Formula  Symmetry  expt.  Method  Bulk modulus B [GPa]
sodium magnesium antimonide NaMgSb  P4/nmm  -  PET-OMAD-S (machine-learned potential)  27
lithium copper oxide Li2CuO2  Immm  -  r²SCAN+rVV10  104
ordered W0.75Mo0.25O2  P3m1  -  r²SCAN  218
In6AlAs4Sb3  Imm2  -  PET-OMat-S (machine-learned potential)  44
niobium osmium tin boride Nb2Os5SnB2  P4/mbm  -  GGA-PBE  284
Ti3AlC  Pm-3m  bulk modulus = 140.4 GPa (powder)  r²SCAN  162
calcium gadolinium indium nitride CaGd2InN  P4/mmm  -  r²SCAN  77
V2MnRu4Sn  P4/mmm  -  r²SCAN  226
ordered Al0.5Ga0.5Sb  P-4m2  -  PET-OMAD-S (machine-learned potential)  48
intermetallic Ir2RhAg  P3m1  -  GGA-PBEsol  264
ordered Ga0.5In0.5As  R-3m  -  GGA-PBEsol  76
α-CdSO4  Pmn21  -  r²SCAN  69
zinc aluminum selenide ZnAl2Se4  I-4  bulk modulus = 43.7 GPa (defect chalcopyrite, second-order Birch-Murnaghan fit, high-pressure X-ray diffraction)  PET-OMAD-S (machine-learned potential)  41
rock-salt RbCl  Fm-3m  bulk modulus = 15.6 GPa (ultrasonic)  GGA-PBEsol  17
thorium boride ThB4  P4/mbm  -  r²SCAN  204
MoP3S2  P2/m  -  r²SCAN+rVV10  41